Computed values

Within r2SCAN meta-GGA, CaSiN₂ in P4₁2₁2 is found to have an E_form of -1.4 eV/atom. PbGeTeO₆ in P312 was studied in r2SCAN meta-GGA, where its density equals 6.77 g/cm^3, its ΔE vs. competing phases equals -36 meV atom⁻¹ and its crystal binding energy relative to isolated atoms equals 4.33 eV/atom. antifluorite Na₂O (at a pressure of 5 GPa) was studied in DFT (PBEsol), where its softest optical mode frequency at q = 0 (negative if unstable) equals 265.1 cm-1, its Tr(κL)/3 at room temperature equals 14.09 W/mK and its orientation-averaged phonon thermal conductivity at room temperature for isotopically pure material equals 14.09 W/mK. Within DFT (PBE), 2H-SiC in P63mc (at 3 GPa) is found to have a mean atomic volume of 10 Å³ per atom. As measured, SiC (P63mc) at ambient pressure has a volume of 10.34 Å³/atom (diffraction). Within r2SCAN+rVV10, Cs₂KZn₃As₃ in P6̄2m is found to have a density of 4.64 g/cm^3, a ΔE vs. competing phases of 20 meV atom⁻¹ and a crystal binding energy relative to isolated atoms of 2.42 eV/atom. Within r2SCAN meta-GGA, LaCuBi₂ in P4/nmm is found to have an E_form of -0.6 eV/atom. Within HSE06 hybrid DFT, NaNbO₃ in R3m is found to have a calculated direct band gap of 4.80 eV. Measurements on NaNbO3 (Pbcm) find a smallest direct gap of 4.45 eV (295 K, spectroscopic ellipsometry). Within r2SCAN meta-GGA, YAuIn in P6̄2m is found to have a density of 9.74 g/cm^3, a ΔE vs. competing phases of -75 meV atom⁻¹, a crystal binding energy relative to isolated atoms of 4.18 eV/atom and a DOS(EF) of 0.34 per eV per atom. HfCrGe in P4/nmm (NM calculation) was studied in r2SCAN meta-GGA, where its calculated energy gap equals 0.0 eV. Within r2SCAN meta-GGA, Li₈AlN in P3m1 (wavelength: 800, thickness: 10) is found to have a transparency bandwidth above the lowest plasmon energy of 3.52 eV, an optical reflectance for 800 nm light of 91 %, a negative of the ratio of the real to the imaginary part of the permittivity at 800 nm of 4.64, a CIE L* of 97, a b* of 4 and a chroma C* of 4. CsBa(CO3)F in P-6m2 was studied in at 0 K, r2SCAN, where its largest linear electro-optic coefficient at constant strain equals 4.28 pm/V, its clamped (n³r)_max equals 17.2 pm/V and its max. n³r^S/ε (ε parallel to the field) equals 2.08 pm/V. L12 ScGa₃ was studied in PET-OMAD-S (machine-learned potential) (remark: without LO-TO splitting), where its highest phonon wavenumber at q = 0 (without LO–TO splitting) equals 246 cm-1. CdSb2Br2 in P-3m1 (start: r²SCAN) was studied in G₀W₀@r2SCAN, where its lowest direct QP gap from one-shot GW starting from r2SCAN equals 1.62 eV and its r2SCAN-based G0W0 direct–fundamental gap difference equals 0.00 eV. Within DFT (PBE), NiAs-type TiSe is found to have a mean atomic volume of 17 Å³ per atom. In experiments on it, the volume is 17.06 Å³/atom (diffraction). Within r2SCAN meta-GGA, Mn₃Cr₂O₈ in C2/m is found to have a mean atomic volume of 11 Å³ per atom. Ba₅H₂Se₃F₁₀ in P1 was studied in r2SCAN+rVV10, where its density equals 5.07 g/cm^3, its ΔE vs. competing phases equals 27 meV atom⁻¹ and its crystal binding energy relative to isolated atoms equals 4.78 eV/atom.